| Compound | Space group | System | Functional | Remark | Result | experiment |
|---|---|---|---|---|---|---|
| Na$_{4}$SnSe$_{4}$ | P$\bar{4}$2$_{1}$c | - | r²SCAN+rVV10 | - | shear modulus μ 9.8 GPa; Young's modulus E 25.9 GPa; Poisson's ratio ν 0.33; theoretical density 3.68 g/cc; bulk modulus of elasticity 24.3 GPa; universal anisotropy index A^U 1.0 | Na4SnSe4 (tetragonal): density = 3.61 g/cm³ (single crystal, calculated from X-ray cell) |
| Y6SbTe3Se2 | C2/m | - | r²SCAN+rVV10 | metallic, and in good metals electrons carry most of the heat | ratio of bulk modulus to shear modulus 2.01; longitudinal acoustic velocity 4.42 km s⁻¹; transverse wave speed c$_{T}$ 2.42 km s⁻¹; average sound velocity 2.69 km s⁻¹; Debye temperature 267 K; minimal lattice thermal conductivity (k$_{min}$) 0.57 W/(m·K) | - |
| ScMnPt$_{2}$ | P4/mmm | - | GGA-PBEsol | - | calculated band gap 0.00 eV | - |
| Cs$_{2}$AmO$_{2}$Cl$_{4}$ | C2/m | - | r²SCAN+rVV10 | - | formation energy per atom -2.17 eV/atom | - |
| BeHgGe$_{2}$P$_{4}$ | I$\bar{4}$ | - | MACE-MPA-0 (machine-learned potential) | - | min. optical phonon freq. at Γ (imag. as negative) 67.07 1/cm | - |
| monoclinic copper germanium sulfide | - | +0.75% biaxial strain in the (001) plane | HSE | - | calculated lowest direct band-gap energy E$_{dir}$ 1.327 eV; strain energy E$_{s}$ 1.021 meV atom⁻¹; mean in-plane stress σ$_{∥}$ (positive = tensile) 1.153 GPa | unstrained Cu2GeS3 (Cc): band gap = 1.65 eV (powder, 295 K, quantum-efficiency edge) |
| Ti$_{3}$MoN$_{4}$ | Pm$\bar{3}$m | N 1s level, reference: TiN, in space group 225 | r²SCAN | - | electron binding energy with the Fermi level taken as zero 397.31 eV; core-level binding energy shift 0.14 eV; initial-state shift 0.26 eV; BE shift due to core-hole screening -0.11 eV | - |
| Y$_{4}$Co$_{3}$Ga$_{16}$ | P4/mmm | - | r²SCAN | - | ε$_{2}$^inter(3 eV) 24; ε$_{2}$^inter(5 eV) 8.2 | - |
| BaPdIn$_{6}$ | P4/mmm | - | r²SCAN | - | n(In 5p) per atom summed over filled states 2.2; mean energy of the filled indium 5p states measured from the Fermi level -3.02 eV | - |
| Tm$_{2}$NiAs$_{2}$ | P6$_{3}$/mmc | - | r²SCAN with spin–orbit coupling | The undoped crystal's own electrons and holes change the coefficient by 10 μV/K or more up to 10²¹ per cm³ at 300 K, up to 10²¹ at 600 K and up to 10²¹ at 900 K, and the second set's often at heavier doping and lower temperature too. Those values, of which some even have their sign reversed, hang on the overlap, and on giving electrons and holes the same relaxation time. r2SCAN can close a real gap. In the DFT code and without spin-orbit coupling, HSE06 gives these bands no gap | intrinsic carrier concentration at room temperature 8.7e+20 per cm³; intrinsic carrier concentration at 600 K 9.5e+20 per cm³; intrinsic carrier concentration at 900 K 1.1e+21 per cm³ | - |
| MgIrB$_{4}$ | Pbam | - | r²SCAN | - | calculated band gap 0.00 eV | - |
| Cd$_{2}$PCl | I$\bar{4}$2d | - | HSE | - | calculated band gap 1.96 eV | - |
| Na3SiSe4 | P21/c | - | r²SCAN+rVV10 | - | volume 25.7 Å^3/atom | - |
| RbLi6BiO6 | R-3m | - | r²SCAN | - | energy above hull (E$_{hull}$) 0.0 meV atom⁻¹; cohesive energy 3.94 eV/atom; theoretical density 4.75 g/cc; formation enthalpy with spin-orbit coupling -1.799 eV/atom | - |
| NiRhIr$_{2}$ | Pmm2 | - | r²SCAN | - | first-neighbor distance r(Rh–Ir) 2.58 angstrom; first-neighbor distance r(Ni–Ir) 2.62 angstrom | - |
| Si→Ge substitution at the NiSi(001)/Si(001) junction interface | - | 1.12×10¹⁴ per cm² | r²SCAN | an idealized interface; this method failed its lab check | n-type SBH modulation by the interfacial dopant, relative to the undoped contact -0.01 eV | - |
| antimony(0001) (R$\bar{3}$m)/lanthanum zirconate (110) (Fd$\bar{3}$m) interface | - | - | r²SCAN+rVV10 | - | shortest interatomic distance across the interface 3.18 angstrom; dipole-induced potential shift at the interface 0.14 eV | - |
| NbIr | Cmmm | - | MACE-MPA-0 (machine-learned potential) | - | min. optical phonon freq. at Γ (imag. as negative) -47.70 1/cm | - |
| ordered Ba$_{0.2}$Sr$_{0.8}$O | R$\bar{3}$m | - | HSE | - | formation energy per atom -2.71 eV/atom | - |
| Ag$_{6}$Cu | I4/mmm | Au$_{Ag}$ center (site 1 of 3), 1 in 30 | r²SCAN | - | ΔE$_{sub}$ -0.23 eV | - |
| barium zinc oxysulfide | Pca2$_{1}$ | (100) slab, 9.4 Å film | HSEsol | doubtful: differences from other cells or methods may come from unequal k-meshes, smearings or other settings | calculated lowest direct band-gap energy E$_{dir}$ 3.191 eV | - |
| Cu$_{2}$HgSiSe$_{3}$S | Cm | - | r²SCAN | - | r2SCAN electronic dielectric constant 10.48 | - |
| NaEu(CO3)2 | Pmc21 | - | r²SCAN | - | density-of-states mass of conduction electrons 7.4 m₀; N$_{C}$ (300 K) 5.1e+20 per cm³; energy offset of the next same-spin conduction band 0.00 eV; absolute energy difference between the majority- and minority-spin conduction band edges 4.17 eV; hole effective mass 7.2 m₀; hole density-of-states effective mass 5.7 m₀ | - |
| benavidesite (Pb$_{4}$MnSb$_{6}$S$_{14}$) | - | - | r²SCAN | - | volume 25.3 Å^3/atom | volume = 24.42 Å³/atom (diffraction) |